With r2SCAN+rVV10, we obtain for IrNbS4 (Pmn21, #31) (T = 300 K) a frequency at 50% cumulative lattice thermal conductivity of 59 1/cm and a frequency at 90% cumulative lattice thermal conductivity of 137 1/cm. With r2SCAN+rVV10, we obtain for a Nb3Sn(111) [Pm-3n]/Bi2O2Se(101) [I4/mmm] junction (remark: this method failed a lab check: work of separation) an interface separation energy of 2.86 J m⁻². With r2SCAN+rVV10 shifted to the HSE06 gap, we obtain for TmDyCs2Se4 (P2/m, #10) a n(0) of 2.29, an electronic dielectric constant of 5.24, a refractive index at a wavelength of 589 nm of 2.43, a static electronic birefringence of 0.065, a refractive-index anisotropy at 589 nm of 0.092 and an E_onset (direct absorption, α = 1/μm) of 3.31 eV. With r2SCAN shifted to the HSE06 gap + spin-orbit coupling, we obtain for MgCa3Te4 (Cmmm, #65) a RI at 589 nm (along a) of 2.71, a refractive index at 589 nm for light polarized along b of 2.70 and an index of refraction along c at a wavelength of 589 nm of 2.71. With MACE-MPA-0+D3(BJ) (machine-learned potential), we obtain for PtRb2S2 (Immm, #71) an average volume per atom of 26 Å3/atom. When it is measured, the volume is 26.33 Å³/atom (diffraction). Calculations on TaRb2SeCl5 (I4mm, #107) with r2SCAN+rVV10 yield a Ta quadrupolar coupling magnitude of 1169 MHz, a highest nuclear quadrupole resonance frequency of tantalum of 250 MHz, a Vzz(Se) of -11.7 ×10²¹ V/m² and a Se quadrupolar asymmetry parameter ηQ of 0.00. With r2SCAN, we obtain for GaTi2C MAX phase (P63/mmc, #194) a λ⟨ω²⟩ (r2SCAN, with any SOC correction) of 283 meV² and a r2SCAN logarithmically averaged phonon energy ħω_log, with the spin-orbit coupling correction if any of 27.5 meV. With r2SCAN, we obtain for Bi2Ni2HfMg (I-42d, #122) (T = 600 K) a κ_lat (a axis) of 3.6 W/(m K), a κL,b of 3.6 W/(m K) and a κ_lat (c axis) of 3.2 W/(m K). With r2SCAN, we obtain for a neutral boron vacancy defect (Vac_B) in AgPdPtB (R3m, #160) (28-atom simulation cell, with respect to the elemental phases) an energy of formation of 0.4 eV. Calculations on PaHgAgBr6 (P-31c, #163) with r2SCAN+rVV10 yield a number of 4d electrons per silver atom in filled states of 9.9, a VBM-referenced center of mass of the occupied Ag 4d partial DOS of -2.70 eV, a number of 5d electrons per mercury atom in filled states of 10, a VBM-referenced center of mass of the occupied Hg 5d partial DOS of -4.14 eV, a number of 6d electrons per protactinium atom in filled states of 2.6 and a number of 5f electrons per protactinium atom in filled states of 1.7. Calculations on Li2SnB2O6 (P-3, #147) with r2SCAN+rVV10 shifted to the HSE06 gap yield a n(0) of 1.67, an electronic dielectric constant of 2.79, a refractive index at a wavelength of 589 nm of 1.69, a static electronic birefringence of 0.066, a refractive-index anisotropy at 589 nm of 0.070 and an Abbe coefficient of 59. Calculations on TiSiC2 (P-4m2, #115) with r2SCAN yield an average volume per atom of 12 Å3/atom. Calculations on AlZn2CuSc4 (R-3m, #166) with r2SCAN yield a number of 3p electrons per aluminum atom in filled states of 2.9 and an aluminum 3p band centre (filled states only, Fermi level at zero) of -2.30 eV. Calculations on vacancy-ordered double perovskite Cs2SnCl6 (Fm-3m) with r2SCAN+rVV10 (remark: without LO-TO splitting) yield a highest-frequency Γ mode without LO–TO splitting of 302 1/cm. When it is measured, the highest zone-centre phonon is 308 cm⁻¹ (vacancy-ordered double perovskite, powder, Raman spectroscopy). Calculations on SnAu2Ca (Fm-3m, #225) with r2SCAN yield an elastic shear modulus of 15.1 GPa, a tensile modulus of 42.4 GPa, a lateral contraction ratio ν of 0.40, a D_calc of 10.6 g cm⁻³, a bulk modulus B of 73.1 GPa and an elastic anisotropy (universal index) of 1.4. Calculations on Al5RhTa (P4/mmm, #123) with AM05 yield an average volume per atom of 16 Å3/atom. Calculations on a sodium atom occupying a silicon lattice site (Na_Si) (site 2 of 2) in 4H-silicon carbide (sublattice concentration 1/16) with LDA (remark: doubtful: it includes the strain energy of another functional's geometry) yield a ΔE_sub of 6.7 eV. With r2SCAN+D4, we obtain for Sb4Cl13F7 (P1, #1) a net magnetization of 0.0 Bohr magnetons per atom. Calculations on Fe4MnPdPt4Ni2 (P4mm) with r2SCAN yield a net magnetization of 1.7 Bohr magnetons per atom. Calculations on As on Ga's site in chalcopyrite GaAlAs2 (I-42d) with r2SCAN with HSE06 band edges (remark: further charges may be stable) yield a transition level ε(2+/+) measured from the VBM of 0.41 eV, a transition level ε(2+/+) measured down from the CBM of 1.67 eV, a transition level ε(+/0) measured from the VBM of 0.87 eV and a transition level ε(+/0) measured down from the CBM of 1.20 eV. Calculations on AlGaSrSe4 (101) (P4/nbm, #125) (film thickness 12.0 Å) with r2SCAN yield a surface electron affinity of 3.7 eV. Calculations on electron carriers in chalcopyrite copper gallium selenide with r2SCAN + spin-orbit coupling (remark: The undoped crystal's own electrons and holes change the coefficient by 10 μV/K or more up to 10¹⁸ per cm³ at 900 K, and the second set's often at heavier doping and lower temperature too. Those values hang on the gap, and on giving electrons and holes the same relaxation time. r2SCAN usually makes a gap too narrow. HSE06 gives these bands a gap of 1.30 eV) yield a maximum S²σ/τ at 900 K for abs(S) ≥ 100 μV/K of 5.4 ×10¹⁰ W/(m K² s). With PET-MAD-S 1.6 (machine-learned potential), we obtain for Pb7Nb10 (P-31m, #162) an arithmetic mean of the Voigt and Reuss shear moduli of 53.82 GPa, an aggregate Young's modulus Y (VRH) of 139.1 GPa, an elastic stiffness c11 of 189.3 GPa, an elastic stiffness c12 of 88.88 GPa, an elastic stiffness c13 of 73.48 GPa and an elastic stiffness c33 of 158.6 GPa. Calculations on the (113) facet of Y2O2(CN2) (yttrium dioxymonocyanamide) (Fmmm, #69) with r2SCAN yield a surface ionization energy of 5.0 eV. Calculations on TlNa2K3F9 (P-3m1, #164) with r2SCAN yield a net spin magnetic moment including spin–orbit interaction of 1.00 μB per formula unit. With r2SCAN, we obtain for NbTiBa2O6 (211) (Fm-3m, #225) a surface formation energy of 1.3 J m⁻². With HSE06, we obtain for Cu3TaPo4 (P-43m, #215) a theoretical Eg (direct) of 1.99 eV and a theoretical electronic band gap Eg with SOC included of 1.04 eV. With PET-OMAD-S (machine-learned potential), we obtain for In3PAs2 (Imm2) a bulk modulus B0 of 56 GPa. With r2SCAN and HSE06, we obtain for Bi2GdO4Br (P4/mmm, #123) a strongest IR peak position of 265 1/cm, an intensity of the strongest IR band of 4669 km/mol, a sum of infrared (IR) band intensities of 7109 km/mol and a highest polar LO phonon frequency of 532 1/cm. Calculations on CrCdF6 (R-3, #148) with HSE06 yield a theoretical band gap of 3.2 eV. Calculations on Ti4SiC2 (P63/mmc, #194) with r2SCAN yield an average volume per atom of 13 Å3/atom. With r2SCAN+U, we obtain for NiAgF5 (010) (C2/c, #15) (top layer a half-occupied layer of F, then 3 F) a directionally averaged tensile surface stress of 0.1 N/m.